{"formula": "rutile GeO2", "case": "biaxially strained by +1.5% in the (001) plane", "xc": "PBEsol", "C33 [GPa]": 540.1, "C44 [GPa]": 130.8, "total energy per atom referenced to zero strain [meV atom⁻¹]": 4.316, "mean in-plane stress σ_∥ (positive = tensile) [GPa]": 4.843, "ν_VRH": 0.240, "longitudinal sound velocity v_l (polycrystalline) [km/s]": 7.794, "expt.": "unstrained GeO2 (rutile structure, P42/mnm): C33 599.4 GPa (298 K), C44 161.5 GPa (298 K); unstrained GeO2 (rutile, P42/mnm): longitudinal speed of sound 8.56 km/s (298 K); unstrained GeO2 (tetragonal, P42/mnm): Poisson's ratio 0.26 (isotropic average)"}
{"formula": "BaS3", "sg": "P-421m", "xc": "PBEsol", "C33 [GPa]": 65.72, "C44 [GPa]": 29.36, "ν_VRH": 0.243, "longitudinal sound velocity v_l (polycrystalline) [km/s]": 4.296, "shear sound speed (polycrystalline) [km/s]": 2.505, "Debye temperature from elastic constants [K]": 287.6}
{"formula": "GaBAs2", "sg": "P-4m2", "case": "-1.2% biaxial strain in the (001) plane", "xc": "PBEsol", "C33 [GPa]": 194.5, "C44 [GPa]": 80.85, "total energy per atom referenced to zero strain [meV atom⁻¹]": 3.366, "mean in-plane stress σ_∥ (positive = tensile) [GPa]": -2.316, "ν_VRH": 0.230, "longitudinal sound velocity v_l (polycrystalline) [km/s]": 5.976}
{"formula": "brucite MgH2O2", "case": "3 GPa", "xc": "PBE+D3(BJ)", "C33 [GPa]": 113.7, "C44 [GPa]": 38.41, "ν_VRH": 0.222, "expt.": "MgH2O2 (brucite, trigonal, P-3m1) at ambient pressure: C33 46.3 GPa (single crystal, 300 K, Brillouin scattering), C44 21.7 GPa (single crystal, 300 K, Brillouin scattering)"}
{"formula": "ScInGaN3", "sg": "P3m1", "case": "+0.75% biaxial strain in the (0001) plane", "xc": "PBEsol", "C33 [GPa]": 382.8, "C44 [GPa]": 92.74, "total energy per atom referenced to zero strain [meV atom⁻¹]": 1.586, "ν_VRH": 0.281, "longitudinal sound velocity v_l (polycrystalline) [km/s]": 6.958, "shear sound speed (polycrystalline) [km/s]": 3.841}
{"formula": "NiAs-type VP", "xc": "PBEsol", "C33 [GPa]": 377.9, "C44 [GPa]": 237.4, "ν_VRH": 0.245, "longitudinal sound velocity v_l (polycrystalline) [km/s]": 8.012, "shear sound speed (polycrystalline) [km/s]": 4.654, "Debye temperature from elastic constants [K]": 656.1}
{"formula": "hexagonal La2O3", "xc": "PBEsol", "C33 [GPa]": 133.7, "C44 [GPa]": 64.56, "ν_VRH": 0.342, "longitudinal sound velocity v_l (polycrystalline) [km/s]": 5.192, "shear sound speed (polycrystalline) [km/s]": 2.547, "Debye temperature from elastic constants [K]": 337.9, "expt.": "Debye temperature 433 K"}
{"formula": "Ba1 Zn1", "sg": "R-3m, rhombohedral", "xc": "PBEsol", "C33 [GPa]": 53.01, "C44 [GPa]": 15.17, "max. Γ phonon freq. (computed cell) [cm-1]": 106.8, "ν_VRH": 0.221, "longitudinal sound velocity v_l (polycrystalline) [km/s]": 2.978, "shear sound speed (polycrystalline) [km/s]": 1.782}